Computed values

rutile GeO2 in P42/mnm; GGA-PBEsol; stiffness matrix element C33: 535.6 GPa; stiffness matrix element C44: 142.6 GPa; Poisson's ratio (Voigt–Reuss–Hill average): 0.258; longitudinal sound speed in the polycrystalline material: 8.113 km/s; v_t (polycrystal): 4.635 km/s; θ_D from the mean sound velocity: 726.7 K; vs measured: C33 599.4 GPa (rutile structure, 298 K), C44 161.5 GPa (single crystal, ultrasonics), Poisson's ratio 0.256 (rutile, 293 K, Hill average of single-crystal elastic constants, ultrasonic pulse), longitudinal speed of sound 8.56 km/s (rutile, 293 K, Hill average of single-crystal elastic constants, ultrasonic pulse), transverse speed of sound 4.9 km/s (rutile, 298 K), Debye temperature 870 K (tetragonal)
hexagonal InMg3 in No. 194; GGA-PBEsol; stiffness matrix element C33: 61.49 GPa; stiffness matrix element C44: 10.27 GPa; max. Γ phonon freq. (computed cell): 245.3 cm⁻¹; Poisson's ratio (Voigt–Reuss–Hill average): 0.355; longitudinal sound speed in the polycrystalline material: 4.149 km/s; v_t (polycrystal): 1.969 km/s
hexagonal K3Sb; GGA-PBEsol; stiffness matrix element C33: 29.04 GPa; stiffness matrix element C44: 4.92 GPa; Poisson's ratio (Voigt–Reuss–Hill average): 0.277; longitudinal sound speed in the polycrystalline material: 3.057 km/s; v_t (polycrystal): 1.698 km/s; θ_D from the mean sound velocity: 162.1 K
SrGaSiH in P3m1; GGA-PBEsol; stiffness matrix element C33: 66.36 GPa; stiffness matrix element C44: 44.63 GPa; Poisson's ratio (Voigt–Reuss–Hill average): 0.180; longitudinal sound speed in the polycrystalline material: 5.211 km/s; v_t (polycrystal): 3.256 km/s; θ_D from the mean sound velocity: 407.3 K
SrCuP in P63/mmc; GGA-PBEsol; stiffness matrix element C33: 101.0 GPa; stiffness matrix element C44: 44.75 GPa; Poisson's ratio (Voigt–Reuss–Hill average): 0.224; longitudinal sound speed in the polycrystalline material: 5.285 km/s; v_t (polycrystal): 3.153 km/s; θ_D from the mean sound velocity: 381.8 K
chalcopyrite GaCuTe2 in No. 122; GGA-PBEsol; stiffness matrix element C33: 78.86 GPa; stiffness matrix element C44: 35.31 GPa; Poisson's ratio (Voigt–Reuss–Hill average): 0.296; longitudinal sound speed in the polycrystalline material: 3.905 km/s; v_t (polycrystal): 2.102 km/s; θ_D from the mean sound velocity: 233.4 K; vs measured: longitudinal speed of sound 3.985 km/s (polycrystal, ultrasonic pulse-echo), transverse speed of sound 2.115 km/s (polycrystal, ultrasonic pulse-echo), Debye temperature 183 K (chalcopyrite)
rhombohedral InNaSe2 in No. 166, +3.6% isotropic strain within the (0001) plane; GGA-PBEsol; stiffness matrix element C33: 48.06 GPa; stiffness matrix element C44: 21.57 GPa; E_strained − E_unstrained: 16.86 meV/atom; average in-plane normal stress (+ tensile, − compressive): 3.186 GPa; Poisson's ratio (Voigt–Reuss–Hill average): 0.241; longitudinal sound speed in the polycrystalline material: 3.510 km/s
rhombohedral TiMgSe3 in No. 148; GGA-PBEsol; stiffness matrix element C33: 99.59 GPa; stiffness matrix element C44: 26.50 GPa; Poisson's ratio (Voigt–Reuss–Hill average): 0.315; longitudinal sound speed in the polycrystalline material: 4.610 km/s; v_t (polycrystal): 2.398 km/s; θ_D from the mean sound velocity: 286.6 K
hexagonal ZrY3B8 in No. 191; GGA-PBEsol; stiffness matrix element C33: 363.6 GPa; stiffness matrix element C44: 193.0 GPa; max. Γ phonon freq. (computed cell): 715.2 cm⁻¹; YB2–ZrB2 mixing energy (P6/mmm endmembers as reference): 15.76 meV/atom; Poisson's ratio (Voigt–Reuss–Hill average): 0.144; longitudinal sound speed in the polycrystalline material: 8.845 km/s
Ag2CuIn in I-4m2; r²SCAN; stiffness matrix element C33: 113.0 GPa; stiffness matrix element C44: 46.36 GPa; Drude ħω_p (rms average over x, y and z): 8.838 eV; bare in-plane plasma frequency ω_p,ab: 8.819 eV; Drude plasma energy ħω_p along the c axis: 8.876 eV; bulk resistivity × MFP, directional mean: 8.639 10⁻¹⁶ Ω m²
rhombohedral LaKO2 in No. 166; LDA; stiffness matrix element C33: 99.78 GPa; stiffness matrix element C44: 28.83 GPa; Poisson's ratio (Voigt–Reuss–Hill average): 0.278; longitudinal sound speed in the polycrystalline material: 5.186 km/s; v_t (polycrystal): 2.878 km/s; θ_D from the mean sound velocity: 367.2 K
hexagonal ordered Si0.5Ge0.5 in No. 187; GGA-PBEsol; stiffness matrix element C33: 189.8 GPa; stiffness matrix element C44: 43.59 GPa; Poisson's ratio (Voigt–Reuss–Hill average): 0.221; hardness (Vickers, empirical estimate): 8.468 GPa; longitudinal sound speed in the polycrystalline material: 6.301 km/s; v_t (polycrystal): 3.772 km/s
GaBP2 in P3m1, +2% biaxial strain in the (0001) plane; GGA-PBEsol; stiffness matrix element C33: 292.1 GPa; stiffness matrix element C44: 64.74 GPa; E_strained − E_unstrained: 9.153 meV/atom; average in-plane normal stress (+ tensile, − compressive): 4.850 GPa; Poisson's ratio (Voigt–Reuss–Hill average): 0.190; longitudinal sound speed in the polycrystalline material: 7.377 km/s
geikielite (TiMgO3) in No. 148, P = 7.5 GPa; GGA-PBEsol; stiffness matrix element C33: 299.4 GPa; stiffness matrix element C44: 93.29 GPa; Poisson's ratio (Voigt–Reuss–Hill average): 0.298; longitudinal sound speed in the polycrystalline material: 9.082 km/s; v_t (polycrystal): 4.868 km/s; θ_D from the mean sound velocity: 756.3 K; vs measured: TiMgO3 (R-3) at ambient pressure: Debye temperature 687 K (from elastic constants, from the density and sound velocities measured by Liebermann); TiMgO3 (ilmenite structure, R-3) at ambient pressure: longitudinal speed of sound 8.38 km/s (polycrystal), transverse speed of sound 4.49 km/s (polycrystal)
wurtzite ZnS in P63mc, at 8 GPa; GGA-PBEsol; stiffness matrix element C33: 189.6 GPa; stiffness matrix element C44: 25.71 GPa; Poisson's ratio (Voigt–Reuss–Hill average): 0.371; longitudinal sound speed in the polycrystalline material: 5.813 km/s; v_t (polycrystal): 2.630 km/s; θ_D from the mean sound velocity: 339.0 K; vs measured: ZnS (F-43m) at ambient pressure: transverse speed of sound 2.78 km/s (from the shear modulus and density); ZnS (P63mc) at ambient pressure: C33 140 GPa (single crystal, ultrasonic), C44 28 GPa (single crystal, ultrasonic), Poisson's ratio 0.31 (single crystal); ZnS (phase not stated) at ambient pressure: Debye temperature 315 K; ZnS (sphalerite, F-43m) at ambient pressure: longitudinal speed of sound 5.38 km/s
α-MoB2 in No. 191; GGA-PBEsol; stiffness matrix element C33: 413.4 GPa; stiffness matrix element C44: 156.7 GPa; max. Γ phonon freq. (computed cell): 850.2 cm⁻¹; Poisson's ratio (Voigt–Reuss–Hill average): 0.279; longitudinal sound speed in the polycrystalline material: 8.476 km/s; v_t (polycrystal): 4.690 km/s
ThCr2Si2-type ScCo2Si2; GGA-PBEsol; stiffness matrix element C33: 300.3 GPa; stiffness matrix element C44: 101.1 GPa; Poisson's ratio (Voigt–Reuss–Hill average): 0.263; longitudinal sound speed in the polycrystalline material: 7.397 km/s; v_t (polycrystal): 4.196 km/s; θ_D from the mean sound velocity: 586.9 K
TiWMoAl5 in P4/mmm; GGA-PBEsol; stiffness matrix element C33: 208.7 GPa; stiffness matrix element C44: 91.98 GPa; Poisson's ratio (Voigt–Reuss–Hill average): 0.326
rhombohedral AlH3 in No. 167; GGA-PBEsol; stiffness matrix element C33: 124.3 GPa; stiffness matrix element C44: 57.85 GPa; longitudinal sound speed in the polycrystalline material: 8.091 km/s; v_t (polycrystal): 5.534 km/s; θ_D from the mean sound velocity: 898.4 K
layered perovskite MgK2F4; GGA-PBEsol; stiffness matrix element C33: 92.75 GPa; stiffness matrix element C44: 20.35 GPa; Poisson's ratio (Voigt–Reuss–Hill average): 0.268; longitudinal sound speed in the polycrystalline material: 5.535 km/s; v_t (polycrystal): 3.115 km/s; θ_D from the mean sound velocity: 421.1 K
tetragonal PtS in No. 131, -0.5% strain applied along the [001] axis; GGA-PBEsol; stiffness matrix element C33: 329.9 GPa; stiffness matrix element C44: 26.68 GPa; E_strained − E_unstrained: 0.260 meV/atom; applied uniaxial stress (σ > 0 for tension): -0.907 GPa; Poisson's ratio (Voigt–Reuss–Hill average): 0.398; longitudinal sound speed in the polycrystalline material: 4.357 km/s
AlB2-type TaB2; GGA-PBEsol; stiffness matrix element C33: 482.3 GPa; stiffness matrix element C44: 227.7 GPa; max. Γ phonon freq. (computed cell): 820.1 cm⁻¹; Poisson's ratio (Voigt–Reuss–Hill average): 0.227; longitudinal sound speed in the polycrystalline material: 6.973 km/s; v_t (polycrystal): 4.143 km/s
BeZnSe2 in R3m, +0.5% biaxial strain in the (0001) plane; GGA-PBEsol; stiffness matrix element C33: 142.7 GPa; stiffness matrix element C44: 33.68 GPa; E_strained − E_unstrained: 0.304 meV/atom; average in-plane normal stress (+ tensile, − compressive): 0.734 GPa; Poisson's ratio (Voigt–Reuss–Hill average): 0.273; longitudinal sound speed in the polycrystalline material: 4.924 km/s
tetragonal ordered CdSe0.5Te0.5 in No. 115; GGA-PBEsol; stiffness matrix element C33: 56.30 GPa; stiffness matrix element C44: 20.22 GPa; Poisson's ratio (Voigt–Reuss–Hill average): 0.358; longitudinal sound speed in the polycrystalline material: 3.382 km/s; v_t (polycrystal): 1.589 km/s; θ_D from the mean sound velocity: 169.3 K
trigonal ordered ZnS0.5Se0.5 in No. 156; GGA-PBEsol; stiffness matrix element C33: 136.4 GPa; stiffness matrix element C44: 25.40 GPa; Poisson's ratio (Voigt–Reuss–Hill average): 0.311; longitudinal sound speed in the polycrystalline material: 4.814 km/s; v_t (polycrystal): 2.521 km/s; θ_D from the mean sound velocity: 305.3 K
tetragonal In2ScYN4 in No. 99; GGA-PBEsol; stiffness matrix element C33: 299.8 GPa; stiffness matrix element C44: 119.8 GPa; Poisson's ratio (Voigt–Reuss–Hill average): 0.246; longitudinal sound speed in the polycrystalline material: 6.889 km/s; v_t (polycrystal): 3.998 km/s; θ_D from the mean sound velocity: 565.9 K
tetragonal ordered Sn0.5Si0.5O2 in No. 82; GGA-PBEsol; stiffness matrix element C33: 33.70 GPa; stiffness matrix element C44: 12.68 GPa; Poisson's ratio (Voigt–Reuss–Hill average): 0.222; longitudinal sound speed in the polycrystalline material: 3.351 km/s; v_t (polycrystal): 2.004 km/s; θ_D from the mean sound velocity: 252.6 K
trigonal ZrSiC2 in No. 156; GGA-PBEsol; stiffness matrix element C33: 224.4 GPa; stiffness matrix element C44: 33.35 GPa; Poisson's ratio (Voigt–Reuss–Hill average): 0.356; longitudinal sound speed in the polycrystalline material: 7.213 km/s; v_t (polycrystal): 3.415 km/s; θ_D from the mean sound velocity: 484.8 K
trigonal ZrHf2CN2 in No. 164; r²SCAN; stiffness matrix element C33: 477.8 GPa; stiffness matrix element C44: 197.1 GPa; Drude ħω_p (rms average over x, y and z): 7.390 eV; bare in-plane plasma frequency ω_p,ab: 7.520 eV; Drude plasma energy ħω_p along the c axis: 7.125 eV; bulk resistivity × MFP, directional mean: 8.915 10⁻¹⁶ Ω m²
ZrHfC2 in P4/mmm; r²SCAN; stiffness matrix element C33: 495.5 GPa; stiffness matrix element C44: 176.9 GPa; Drude ħω_p (rms average over x, y and z): 3.289 eV; bare in-plane plasma frequency ω_p,ab: 3.256 eV; Drude plasma energy ħω_p along the c axis: 3.352 eV; bulk resistivity × MFP, directional mean: 32.02 10⁻¹⁶ Ω m²
trigonal AlNbC2 in No. 156; r²SCAN; stiffness matrix element C33: 109.3 GPa; stiffness matrix element C44: 111.5 GPa; Drude ħω_p (rms average over x, y and z): 1.961 eV; bare in-plane plasma frequency ω_p,ab: 2.009 eV; Drude plasma energy ħω_p along the c axis: 1.861 eV; bulk resistivity × MFP, directional mean: 53.36 10⁻¹⁶ Ω m²
tetragonal ordered CdS0.5Te0.5 in No. 115, -0.75% isotropic strain within the (001) plane; GGA-PBEsol; stiffness matrix element C33: 63.54 GPa; stiffness matrix element C44: 19.14 GPa; E_strained − E_unstrained: 0.494 meV/atom; average in-plane normal stress (+ tensile, − compressive): -0.366 GPa; Poisson's ratio (Voigt–Reuss–Hill average): 0.369; longitudinal sound speed in the polycrystalline material: 3.594 km/s